Simulation summary

[DFT-HSE06] K2PtZnO (I4mm): computed bandgap energy = 1.07 eV
[DFT-r2SCAN] A-site-ordered perovskite YCu3Fe4O12: density = 5.98 g/cm^3, E_compound − E_competing phases = 8 meV/atom, cohesion energy = 5.01 eV per atom, Fermi-level density of states = 0.18 per eV per atom
[r²SCAN+rVV10] rutile titania: density = 4.28 g/cm^3, E_compound − E_competing phases = 9 meV/atom, cohesion energy = 6.91 eV per atom; vs experiment: density 4.1 g/cm³ (rutile, powder), cohesive energy 6.63 eV per atom (rutile)
[DFT-r2SCAN] KPt3P (P4/nmm): density = 12.04 g/cm^3, cohesion energy = 4.70 eV per atom, Fermi-level density of states = 0.22 per eV per atom
[DFT-PBEsol] Mg10AlAs (Amm2): longest Mg bond length in the first coordination shell = 3.272 angstrom
[PET-OMAD-S (machine-learned potential)] WC-type tantalum monocarbide: isotropic shear modulus μ (Hill approximation) = 128.7 GPa, Young's modulus E in the Hill approximation = 333.2 GPa, second-order elastic constant C11 = 434.7 GPa, second-order elastic constant C12 = 149.7 GPa, second-order elastic constant C13 = 172.7 GPa, second-order elastic constant C33 = 616.5 GPa; vs experiment: TaC (B1, Fm-3m): shear modulus 220 GPa (300 K); TaC (Fm-3m): Young's modulus 560 GPa
[DFT-PBEsol] fluorite-type scandium dihydride (Fm-3m): density of states N(E) averaged over approximately E_F ± 0.2 eV = 0.234 states/eV per atom, ⟨v_F⟩ = 5.662 10⁵ m/s, second-order elastic constant C44 = 82.63 GPa
[DFT-r2SCAN] CsMnBi (P4/nmm): volume = 36.5 Å³/atom
[r²SCAN+rVV10] trisodium dithiophosphate (Cm): computed E_g^dir = 4.19 eV
[PBE+D3(BJ)] ordered W0.5Mo0.5S1.5Te0.5 (Pmn2_1), 2D slab, number of layers: 2: cleavage energy = 0.64 J m-2
[r²SCAN fit to orders] ordered MgCr2Se0.5S3.5 (R3m), transition: Curie: Curie–Weiss temperature Θ_CW from exchange parameters fitted to magnetic orderings = 198 K, magnon bandwidth W from a fit to the energies of magnetic configurations = 56 meV, spin wave stiffness coefficient from exchange constants fitted to spin configurations = 28 meV Å²
[DFT-r2SCAN] Ti8NbC (R-3m): density = 4.96 g/cm^3, E_compound − E_competing phases = 71 meV/atom, cohesion energy = 5.31 eV per atom, Fermi-level density of states = 1.00 per eV per atom
[the Bethe-Salpeter equation (on r²SCAN's bands)] aluminum thiophosphate (P222): Bethe-Salpeter binding energy E_b of the first singlet exciton = 1.070 eV, ΔE_ST = 317.9 meV
[DFT-r2SCAN] MnIrTe (F-43m): magnetic moment per atom = 1.34 μ_B/atom
[DFT-PBE] cadmium metastannate (R32): lattice constant a = 5.652 angstrom, unit-cell parameter c = 14.63 angstrom, density = 6.871 g/cm^3, average nearest-neighbor distance = 2.139 angstrom; vs experiment: CdSnO3 (perovskite type, Pnma): density 7.615 g/cm³ (X-ray cell volume)
[DFT-PBEsol] La6YTh (Fm-3m): ω_log = 7.4 meV, defect-free London length λ_L = 90 nm, ξ_clean = 11 nm, relative width of the superconducting gap distribution on the Fermi surface = 15 %, λ⟨ω²⟩ = 107 meV²
[PBEsol+DMFT at 600 K with a fixed double counting] YFe5Pt4 (Cmmm), double counting: fixed, kelvin: 600: magnetic-ion share of the DMFT DOS at the gap edge where that share is smaller (0 if gapless or if a wide band sets the gap) = 0.0 %, mean persistent Fe moment (DMFT) = 2.5 μB
[DFT-r2SCAN] tripotassium vanadate (Pmn2_1): density = 2.40 g/cm^3, E_compound − E_competing phases = 45 meV/atom, cohesion energy = 4.65 eV per atom
[DFT-PBEsol] Ni3Pb (Pm-3m): volume = 13.2 Å³/atom
[DFT-PBE] CsBa2TaW2O8N2 (P4/mmm): enthalpy of formation = -2.19 eV per atom
[DFT-r2SCAN] CrFe2AlGe2 (Cmmm): maximum local magnetic moment = 2.24 μB, volume magnetization μ_0M = 0.77 T, magnitude of the spin polarisation P at the Fermi energy = 38 %, energy change from FM to the most stable non-FM ordering = 9 meV per magnetic atom
[PET-MAD-S 1.6 (machine-learned potential)] perovskite potassium magnesium hydride, -2.25% axial strain in the [111] direction: strain energy per atom = 2.090 meV/atom, tension-positive uniaxial stress = -2.400 GPa
[r²SCAN+U+rVV10] cesium tetrachloroferrate(III) (C2/m): volume = 26.0 Å³/atom; vs experiment: CsFeCl4 (Pnma): volume 32.85 Å³/atom (diffraction)
[DFT-r2SCAN] NiMnSe2 (Pmma): enthalpy of formation = -0.60 eV per atom